r²SCAN predicts that Ti2AgC (R-3m) has a volume of 14 Å³/atom. PBEsol gives Au1 Pd4 Sn1 (C2/m, No. 12) a volume of 16 Å³/atom. r²SCAN gives Au3 Ca2 Cu1 Ge4 (P-4m2, No. 115) a volume of 20 Å³/atom. r²SCAN+rVV10 gives Al1 Br2 Cu1 I2 (C2, No. 5) a volume of 32 Å³/atom. r²SCAN predicts that In2 Pd1 Rh3 Y2 (P3m1, No. 156) has a volume of 20 Å³/atom. PBEsol gives Al1 Ca1 Ir1 Ti1 (P4/nmm, No. 129) ((110)-plane biaxial strain: -1.5%) a volume of 17 Å³/atom. PBEsol gives ordered Hg0.5Zn0.5S (I-42d, No. 122) a volume of 22 Å³/atom. PBEsol predicts that Ge1 Hg2 Sb4 Si1 (I-4, No. 82) has a volume of 30 Å³/atom. r²SCAN+U predicts that lithium cuprate (Immm, No. 71) has a volume of 10 Å³/atom. Measurements on it find a volume of 9.85 Å³/atom (diffraction). TM predicts that Ru2 Si1 (Fm-3m, No. 225) has a volume of 14 Å³/atom. r²SCAN predicts that Na2 Np1 O7 Te1 (Ama2, No. 40) has a volume of 13 Å³/atom. SevenNet-l3i5 (machine-learned potential) predicts that Fe3 Ni1 Si4 (R3, No. 146) (under 7.5 GPa) has a volume of 11 Å³/atom. r²SCAN predicts that Au3 Nb2 Ta1 (P4/mmm, No. 123) has a volume of 17 Å³/atom. PBEsol gives Be2 Cd3 Se4 Te1 (R3m, No. 160) (+3% uniaxial strain parallel to [0001]) a volume of 25 Å³/atom. LDA gives Rh1 V1 (P2/m, No. 10) a volume of 13 Å³/atom. When Rh1 V1 (P4/mmm) is measured, the volume is 13.58 Å³/atom (diffraction). r²SCAN+rVV10 gives Ge2 Se5 (C2/c, No. 15) (nonmagnetic calculation) a volume of 31 Å³/atom.